Experimental results

| formula | cell volume V [Å³], measured |
|---|---|
| CeNiIn (P-62m, Z = 3) | 194.6 |
| CoSe2 (C2 (pyrite type), Pa-3, 12 atoms per cell) | 200.2 |
| KPbO2 (P-1, Z = 4, diffraction) | 281.2 |
| CeSn3 (Pm-3m, Z = 1) | 105.2 |
| Sm7Rh3 (Th7Fe3 type, P63mc, 20 atoms per cell) | 530.6 |
| Ce2Te4O11 (C2/c, Z = 4, diffraction) | 1057 |
| Tl2TeO3 (Pban, Z = 8, diffraction) | 963.2 |
| FeSe2 (Pnnm, Z = 2, 50 K, diffraction) | 98.89 |
| HfRu (Pm-3m, Z = 1, diffraction) | 33.54 |
| GeO2 (P42/mnm, 6 atoms per cell, X-ray diffraction) | 55.24 |
| SiC (zincblende, F-43m, Z = 4) | 81.75 |
| Cu2HgGeS4 (Pmn21, Z = 2, X-ray powder diffraction) | 318.3 |
| TeO2 (P41212, 12 atoms per cell, diffraction) | 176.4 |
| KYbO2 (R-3m, hexagonal axes, Z = 3, 10 K, synchrotron powder X-ray diffraction) | 184.4 |
| AlPO4 (berlinite (alpha), P3121, Z = 3) | 231.3 |
| TbSF (P4/nmm, 6 atoms per cell, diffraction) | 99.28 |